DFT results

| Compound | Space group | Theory | Remark | Energy of formation [eV per atom] | measured |
|---|---|---|---|---|---|
| PrIr₂Zn₄ | P4₂/mnm | r2SCAN+rVV10 | - | -0.42 | - |
| CdZrN₂ | I4₁/amd | PET-OMat-S (machine-learned potential) | - | -0.71 | - |
| EuI₂F | P6₃/mmc | r2SCAN+rVV10 | - | -2.31 | - |
| TaRh₂Cu | Pmmm | MACE-MPA-0 (machine-learned potential) | - | -0.43 | - |
| Ag₂HgGeTeS₃ | P1 | DFT-PBEsol | - | -0.19 | - |
| Hf₅MnRu₄ | P4/mmm | DFT (r2SCAN) | - | -0.69 | - |
| Hf₂Bi | I4/mmm | r2SCAN+D4 | - | -0.14 | - |
| K₂NiF₆ (potassium hexafluoronickelate) | Fm3̄m | r2SCAN+U | - | -2.42 | formation enthalpy -1963 kJ/mol (at 298 K, by solution calorimetry) |
| Ba₂Ca₄Sr₃Mg₃ | C2/m | optB86b-vdW | doubtful: it includes the strain energy of another functional's geometry | -0.02 | - |
| SrMgZrPt₂ | I4̄m2 | DFT (r2SCAN) | - | -0.88 | - |
| Mg₂CdZnS₄ | R3m | DFT (r2SCAN) | - | -1.19 | - |
| LiAlCl₄ (lithium aluminum chloride) | P2₁/c | DFT (r2SCAN) | - | -1.91 | - |
| Tm₅Ir₃ | P6₃/mcm | DFT (r2SCAN) | - | -0.94 | - |
| NaLaIn2Cl6 | R3 | r2SCAN+rVV10 | - | -1.91 | - |
| Ba₃SiO | Imma | r2SCAN+rVV10 | - | -1.44 | - |
| Na₄AgI₅ | R3̄m | DFT-PBEsol | - | -1.18 | - |
| Na₆Si₃OS₈ | P2₁/c | optB86b-vdW | - | -1.26 | - |
| Y₄TeS₃ | P6₃/mmc | DFT (r2SCAN) | - | -2.10 | - |
| Sc2VO5 | P1 | r2SCAN+U | - | -3.40 | - |
| Mg₅PdSn | P4/mmm | BLYP | - | -0.38 | - |
| Ti₅Ni₆Cu | Immm | DFT-PBEsol | - | -0.35 | - |
| Ba₄IrAuI₂ | P2/m | r2SCAN+rVV10 | - | -1.07 | - |
| CaAgS2 | P4/mmm | BLYP | doubtful: it includes the strain energy of another functional's geometry | -1.05 | - |
| TiSe₂ (titanium(IV) selenide) | R3̄m | PET-MAD-S 1.6 (machine-learned potential) | doubtful: it includes the strain energy of another functional's geometry | -1.31 | - |
| ScAlCO | R3̄m | DFT (r2SCAN) | - | -1.97 | - |
| Zn₂TeSe | I4̄2d | r2SCAN+rVV10 | - | -0.67 | - |
| Sr₄SiSe₂ | P6₃/mmc | DFT (r2SCAN) | - | -1.36 | - |
| CsLuPo₂ | R3̄m | r2SCAN+rVV10 | - | -1.29 | - |
| Ti₄Sb₂N | Pbam | DFT (r2SCAN) | - | -0.89 | - |
| V₂Ni₅Pt₅ | C2/m | DFT (r2SCAN) | - | -0.31 | - |
| CdPb2SnTe4 | P2/m | TPSS | doubtful: it includes the strain energy of another functional's geometry | -0.34 | - |
| Heusler Ni₂TiIn | - | MS2 | - | -0.33 | formation enthalpy -114 kJ/mol, or -0.295 eV per atom (by high-temperature direct reaction calorimetry) |